{"compound": "Ni2In3Bi", "space_group": "Fmm2", "method": "hybrid DFT (HSE06)", "theoretical bandgap energy [eV]": 0.00}
{"compound": "AcHO2", "space_group": "P21/m, #11", "method": "r2SCAN+D3(BJ)-ATM", "theoretical bandgap energy [eV]": 3.75}
{"compound": "BaMg2BiSb", "space_group": "P3m1", "method": "hybrid DFT (HSE06)", "theoretical bandgap energy [eV]": 1.26}
{"compound": "Ca5Ta4O15", "space_group": "P321", "method": "DFT (r2SCAN)", "theoretical bandgap energy [eV]": 4.19}
{"compound": "Tb(SeO3)Cl", "space_group": "Pnma, #62", "method": "hybrid DFT (HSE06)", "remark": "4f levels left out", "theoretical bandgap energy [eV]": 6.04}
{"compound": "Ga2O3 (gallium sesquioxide)", "space_group": "Cmcm, #63", "system": "using the Al2O3 cell parameters", "method": "hybrid DFT (HSE06)", "theoretical bandgap energy [eV]": 4.77, "experiment": "unstrained Ga2O3 (C2/m): band gap 4.98 eV"}
{"compound": "YMn3C", "space_group": "Pm-3m", "method": "DFT (r2SCAN)", "theoretical bandgap energy [eV]": 0.00}
{"compound": "Sn2Ge3SiO12", "space_group": "Cmm2, #35", "method": "hybrid DFT (HSE06)", "theoretical bandgap energy [eV]": 3.53}
{"compound": "C18H10F12I2N2", "space_group": "P-1", "method": "hybrid DFT (HSE06)", "theoretical bandgap energy [eV]": 3.52}
{"compound": "Sc2As", "space_group": "P4/nmm, #129", "method": "DFT (r2SCAN)", "theoretical bandgap energy [eV]": 0.00}
{"compound": "C15H12N4O2", "space_group": "P-1, #2", "method": "r2SCAN+rVV10", "theoretical bandgap energy [eV]": 2.95}
{"compound": "Nb2NiAl3", "space_group": "P63/mmc", "system": "(10-10) surface, 13.3 Å film", "method": "SOGGA", "theoretical bandgap energy [eV]": 0.00}
{"compound": "C12H22CdCl2N4S2", "space_group": "P-1, #2", "method": "hybrid DFT (HSE06)", "theoretical bandgap energy [eV]": 5.00}
{"compound": "Ag2S2O5", "space_group": "C2, #5", "method": "r2SCAN+rVV10", "theoretical bandgap energy [eV]": 2.13}
{"compound": "Nb6ZnC3Sb2", "space_group": "Cmcm", "method": "DFT (r2SCAN)", "theoretical bandgap energy [eV]": 0.00}
{"compound": "La2MnZnAs2S2", "space_group": "P-4m2", "method": "hybrid DFT (HSE06)", "theoretical bandgap energy [eV]": 0.81}
{"compound": "TiRh5Ni2", "space_group": "I4/mmm, #139", "system": "using the MnRh5Ni2 cell parameters", "method": "DFT (r2SCAN)", "theoretical bandgap energy [eV]": 0.00}
{"compound": "Pt5Zn2Sn", "space_group": "Pbam, #55", "method": "hybrid DFT (HSE06)", "theoretical bandgap energy [eV]": 0.00}
{"compound": "ZnBeTe2", "space_group": "I-42d", "method": "hybrid DFT (HSE06)", "theoretical bandgap energy [eV]": 2.78}
{"compound": "MgSc2HfTe6", "space_group": "P-31c", "method": "G0W0 with spin-orbit coupling", "theoretical bandgap energy [eV]": 0.90}
{"compound": "antifluorite Be2Si", "method": "hybrid DFT (HSE06)", "theoretical bandgap energy [eV]": 0.00}
{"compound": "BaRuP", "space_group": "P4/nmm, #129", "method": "hybrid DFT (HSE06)", "theoretical bandgap energy [eV]": 0.00}
{"compound": "Pd3P2S8", "space_group": "P-3m1", "method": "GW (G0W0 from r2SCAN)", "theoretical bandgap energy [eV]": 2.64, "experiment": "band gap 2.12 eV"}
{"compound": "SrIn2P2", "space_group": "C2/m, #12", "method": "GW (G0W0 from HSE06)", "theoretical bandgap energy [eV]": 1.04}
{"compound": "Pb3Se4", "space_group": "C2/m", "method": "r2SCAN+rVV10", "remark": "without spin-orbit coupling", "theoretical bandgap energy [eV]": 0.00}
{"compound": "TaNb2Ti2N5", "space_group": "P3m1", "method": "hybrid DFT (HSE06)", "theoretical bandgap energy [eV]": 0.00}
{"compound": "Hf2O", "system": "(001) film, about 8 Å thick", "method": "HSEsol", "theoretical bandgap energy [eV]": 0.00}
{"compound": "Au2F5", "space_group": "C2/c, #15", "method": "hybrid DFT (HSE06)", "theoretical bandgap energy [eV]": 0.79}
{"compound": "Zr3Ni4Ge2Si2", "space_group": "Immm", "method": "BLYP", "theoretical bandgap energy [eV]": 0.00}
{"compound": "LuGa2AlO6", "space_group": "R-3, #148", "method": "hybrid DFT (HSE06)", "theoretical bandgap energy [eV]": 5.17}
{"compound": "Tl4HoEr3S8", "space_group": "R-3m, #166", "method": "r2SCAN+rVV10", "remark": "4f levels left out", "theoretical bandgap energy [eV]": 1.59}
{"compound": "K2Y2ZrSe6", "space_group": "C2/m, #12", "method": "r2SCAN+rVV10", "theoretical bandgap energy [eV]": 1.73}